Simulation summary

Li4CrO4 (space group Cmcm) by r²SCAN -> crystal density 2.77 g cm⁻³, energy above the convex hull of competing phases 14 meV atom⁻¹, cohesive energy 4.52 eV/atom
tetragonal CdBaPF (space group P4/nmm, #129) by LDA -> minimum optical phonon frequency ω_min at the Γ point (imaginary modes negative) 63.44 1/cm
monoclinic PdCo3F12 (space group C2/c, #15) by a study of an altermagnet's splitting in HSE06 (with r2SCAN+U's k-mesh correction) (remark: from a coarse k-mesh) -> mean AM spin splitting at the HSE06 level 0.188 eV
tetragonal VAuZnO4 (space group I-4, #82) by HSE06 -> calculated band-gap energy 2.51 eV
1T-SnSe2, two-dimensional (2D) nanosheet, number of layers: 1 by MACE-MPA-0+D3(BJ) (machine-learned potential) -> energy of cleavage 0.39 J/m2
trigonal Zn2SrN2 (space group P-3m1, #164) by HSE06 -> assured DOS mass md* for electrons from HSE06 0.17 m0, hole Fermi surface complexity factor (HSE06) 2.5, m*_DOS,h (HSE06) 1.40 m0, hole mass mh along the lowest-mass direction with the HSE06 hybrid functional 0.62 m0, HSE06 hole effective mass along the heaviest direction 1.32 m0, minimum same-k energy spacing between the topmost valence band and the next near the valence band maximum in HSE06 0.00 eV
Na2ZnS2 (space group Ibam) by r2SCAN+rVV10 -> crystal density 2.84 g cm⁻³, energy above the convex hull of competing phases 13 meV atom⁻¹, cohesive energy 3.19 eV/atom
zinc-blende SiGe (space group F-43m), -0.5% biaxial strain in the (001) plane by PBEsol -> compression modulus 83 GPa
rhombohedral Al4C3, uniaxially strained by +2.4% along [0001] by HSE06 -> calculated direct band gap 2.933 eV
Th3CoIr2Ga3 (space group P-62m), no spin by r²SCAN -> shear modulus μ 48 GPa, tensile modulus 130 GPa
tetragonal RuGe2 (space group I4/mmm, #139) by PBEsol -> minimum optical phonon frequency ω_min at the Γ point (imaginary modes negative) 122.9 1/cm
inverse perovskite InSc3C by r²SCAN -> minimum optical phonon frequency ω_min at the Γ point (imaginary modes negative) 141.3 1/cm
KNa3H4 (space group Pm-3m) by PBEsol -> compression modulus 21 GPa
monoclinic Na3Sb2Br9 (space group C2, #5) by r2SCAN+rVV10 -> crystal density 3.87 g cm⁻³, cohesive energy 2.68 eV/atom
tetragonal Mo2NbTa (space group P4/mmm, #123) by PBEsol -> electronic DOS in a window of about ±0.2 eV centered on the Fermi energy 0.606 states/eV per atom, avg. Fermi velocity vF 6.985 10⁵ m/s, polycrystalline shear modulus in the Voigt-Reuss-Hill approximation 89.95 GPa, E_VRH 240.0 GPa, C11 414.1 GPa, C12 158.3 GPa
orthorhombic IrVSi (space group Pnma, #62) by time-dependent LDA -> energy loss at the strongest EEL peak by time-dependent density functional theory 23.2 eV
rock-salt CaTe (space group Fm-3m, #225) by PET-OMat-S (machine-learned potential) -> cell volume per atom 32.8 Å^3/atom [experiment: volume 31.93 Å³/atom (diffraction)]
rhombohedral ZrMgN2 (space group R-3m, #166) by r2SCAN, with polar phonons by Feynman's polaron -> effective mass of the large electron polaron 0.453 m0
tetragonal CaRaSbH (space group P4/nmm, #129) by r²SCAN -> crystal density 5.54 g cm⁻³, energy above the convex hull of competing phases 30 meV atom⁻¹, cohesive energy 3.09 eV/atom
KAgS (space group Pnma) by r²SCAN -> crystal density 3.13 g cm⁻³, energy above the convex hull of competing phases -35 meV atom⁻¹, cohesive energy 3.03 eV/atom
tetragonal PbMn2As2 (space group I4/mmm, #139) by r²SCAN -> cell volume per atom 21.6 Å^3/atom
orthorhombic FeNi2LiO4 (space group Imma, #74) by r2SCAN+U (remark: the magnetic order is undecided) -> maximum local magnetic moment 3.93 μ_B, μ_0M_s 0.81 T, E(lowest non-FM order) − E(FM) -98 meV per magnetic atom
orthorhombic Ni2Si5P7 (space group Imm2, #44) by r²SCAN -> magnetization M 0.00 Bohr magnetons per atom
Ag2TeSe2S (space group Cmc21) by HSEsol -> calculated band-gap energy 1.87 eV